{"formula": "In4Ga2Te3Se3", "sg": "P3m1", "xc": "PET-MAD-S 1.6+D3(BJ) (machine-learned potential)", "B_0 [GPa]": 22}
{"formula": "RbKLiAs", "sg": "P21/m", "xc": "DFT (r2SCAN)", "electron effective mass [m₀]": 0.20}
{"formula": "Ti2Rh2AsP", "sg": "P-4m2", "xc": "hybrid DFT (HSE06)", "calculated direct band gap [eV]": 1.627}
{"formula": "SrMnAl6", "sg": "P4/mmm", "xc": "DFT (r2SCAN)", "V/N [Å³/atom]": 20.1}
{"formula": "NbWSe2Te2", "sg": "P-6m2", "xc": "TASK", "density of states N(E) averaged over approximately E_F ± 0.2 eV [states/eV per atom]": 0.621}
{"formula": "L12 Cu3Au", "sg": "Pm-3m", "xc": "DFT (r2SCAN)", "remark": "metallic, and in good metals electrons carry most of the heat", "ratio of bulk modulus to shear modulus": 3.13, "longitudinal wave speed c_L [km/s]": 4.31, "transverse sound velocity [km/s]": 2.04, "Debye-averaged speed of sound [km/s]": 2.30, "T_Debye [K]": 291, "theoretical minimum κ_L [W/(m K)]": 0.84, "measured": "Debye temperature = 285 K (calorimetric, low-temperature limit)"}
{"formula": "YFe4Zn", "sg": "F-43m", "xc": "DFT (r2SCAN)", "calculated VBM–CBM gap [eV]": 0.00}
{"formula": "CdPbSSe", "sg": "P-6m2", "xc": "r2SCAN+rVV10", "minimum optical phonon frequency ω_min at the Γ point (imaginary modes negative) [cm-1]": 30.11}
{"formula": "Co3Ge", "sg": "Fm-3m", "xc": "DFT (r2SCAN)", "total magnetic moment per atom [μB/atom]": 1.11}
{"formula": "Ba2Zn2O2SeTe(11-20) surface", "sg": "P3m1", "case": "thickness t = 10.5 Å", "xc": "hybrid DFT (HSE06)", "calculated VBM–CBM gap [eV]": 2.84}
{"formula": "amorphous Al0.79Nb0.21O1.71", "xc": "r2SCAN+rVV10", "remark": "a learned potential made the glass", "Cahill-Pohl minimum thermal conductivity at 300 K [W/(m K)]": 1.3, "high-temperature limit of the Cahill-Pohl minimum thermal conductivity [W/(m K)]": 1.6, "longitudinal sound velocity [km/s]": 7.05, "transverse sound velocity [km/s]": 3.85}
{"formula": "HfSn2GeO8", "sg": "I-42m", "xc": "DFT (r2SCAN)", "V/N [Å³/atom]": 10.9}
{"formula": "Fr3(SO4)2", "sg": "C2/m", "xc": "DFT (r2SCAN)", "electron DOS effective mass [m₀]": 11, "N_c at 300 K [cm⁻³]": 9.4e+20, "m_h [m₀]": 16, "m*_DOS,h [m₀]": 10, "effective DOS N_v (T = 300 K) [cm⁻³]": 8.5e+20, "energy separation to the next valence band of the same spin [eV]": 0.07}
{"formula": "film of hexagonal potassium bismuthide (0001) on cubic thallium hexachloroplatinate (111)", "xc": "r2SCAN+rVV10 with HSE06 band edges", "band offset VBM(K3Bi) − VBM(Tl2PtCl6) [eV]": 2.33, "band offset CBM(K3Bi) − CBM(Tl2PtCl6) [eV]": -0.0560}
{"formula": "NaMg(CO3)2", "sg": "R-3", "xc": "hybrid DFT (HSE06)", "calculated bandgap E_g for a single spin orientation [eV]": 7.95}
{"formula": "Cu(BF4)F", "sg": "P4/n", "xc": "hybrid DFT (HSE06)", "magnitude of the largest Cu magnetic moment within atomic spheres [Bohr magnetons]": 0.83}
{"formula": "juangodoyite Na2CuC2O6", "case": "substitutional Li on the Na site, 1 in every 8 substituted", "xc": "DFT-PBEsol", "total spin moment m_s of the cell [Bohr magnetons]": 4, "maximum spin magnetic moment on a single atom [Bohr magnetons]": 0.590}
{"formula": "Ca2(C2O4)Cl2·2H2O", "sg": "C2/m", "xc": "DFT (r2SCAN)", "modulus of the hydrogen nuclear quadrupole coupling e²Qq/h [MHz]": 0.245, "highest H NQR frequency [MHz]": 0.190, "electric field gradient V_zz at C [×10²¹ V/m²]": 3.80, "electric field gradient asymmetry η at the carbon nucleus": 0.31, "electric field gradient V_zz at Cl [×10²¹ V/m²]": 1.98, "electric field gradient asymmetry η at the chlorine nucleus": 0.88}
{"formula": "Cs3KIn2Br6", "sg": "C2/m", "xc": "r2SCAN+rVV10", "hole effective mass along [010] [m₀]": 1.5, "hole effective mass along c [m₀]": 4.6}
{"formula": "Mg2Ge2As3P", "sg": "C2", "case": "for T = 300 K", "xc": "DFT (r2SCAN)", "cubic anharmonicity of the forces at classical thermal amplitudes as a percentage of the harmonic term": 18, "4ph percentage of the scattering rate of heat-carrying modes": 8, "coherence contribution to lattice thermal conductivity in percent": 1}
{"formula": "Hf4CuP(100) surface", "sg": "P4/mcc", "case": "top layer a half layer of Cu, then Hf", "xc": "DFT (r2SCAN)", "tensile surface stress τ averaged over in-plane directions [N/m]": 1.9}
{"formula": "V6GaSn(211) surface", "sg": "Pm-3", "xc": "DFT (r2SCAN)", "workfunction [eV]": 3.96}
{"formula": "Sc5Pb3", "sg": "P63/mcm", "xc": "DFT (r2SCAN)", "NN Sc–Pb separation [Å]": 2.91}
{"formula": "CdZn2Te3", "sg": "Cc", "xc": "r2SCAN+rVV10 and r2SCAN", "Frohlich constant for electrons": 0.261, "conduction-band polaron binding energy [meV]": 6.1, "polaron mass for electrons [m₀]": 0.11, "valence-band Fröhlich constant": 0.567, "polaron binding energy E_p (holes) [meV]": 13}
{"formula": "sulvanite-type copper niobium selenide", "xc": "PBE0", "calculated minimum direct energy gap [eV]": 3.50, "measured": "smallest direct gap = 2.45 eV (powder, optical absorption)"}
{"formula": "Cu2GaAlS4", "sg": "I-42m", "xc": "DFT (r2SCAN)", "maximum thickness-shear electromechanical coupling coefficient k² [%]": 0.2, "largest effective transverse piezoelectric coefficient of a clamped film [C/m²]": 0.09, "max. energy harvesting FoM [GPa]": 0.1}
{"formula": "Bi7MoSb24S48", "sg": "Cm", "xc": "r2SCAN+rVV10", "formation energy from the elements [eV per atom]": -0.32}
{"formula": "C8H10F2N6O3", "sg": "P-1", "xc": "r2SCAN+rVV10 shifted to the HSE06 gap", "refractive index at 589 nm in a direction 44° from the b axis": 1.47, "n(589 nm) at 35° from the a axis": 1.86, "RI at 589 nm (33° from the c axis)": 2.06}
{"formula": "chalcopyrite AuInTe2(110) surface", "xc": "r2SCAN+rVV10", "surface ionisation energy [eV]": 4.99}
{"formula": "Sr6N2Te3", "sg": "R-3c", "xc": "r2SCAN+rVV10 shifted to the HSE06 gap", "long-wavelength refractive index": 2.39, "high-frequency relative permittivity": 5.72, "real refractive index (589 nm)": 2.59, "Δn(λ → ∞)": 0.047, "birefringence value (Δn) at λ = 589 nm": 0.071, "photon energy hν at the 1 per micron onset of direct absorption [eV]": 2.87}
{"formula": "Y7ScO12", "sg": "C2/c", "case": "Sc 2p3/2 XPS peak", "xc": "hybrid DFT (HSE06)", "electron binding energy with the valence band edge E_v taken as zero [eV]": 398.00}
{"formula": "MgS", "sg": "F-43m", "case": "interstitial H, in the growth that favours it most", "xc": "r2SCAN with HSE06 band edges", "ΔH_f (E_F = E_VBM + E_g/2) [eV]": 2.06}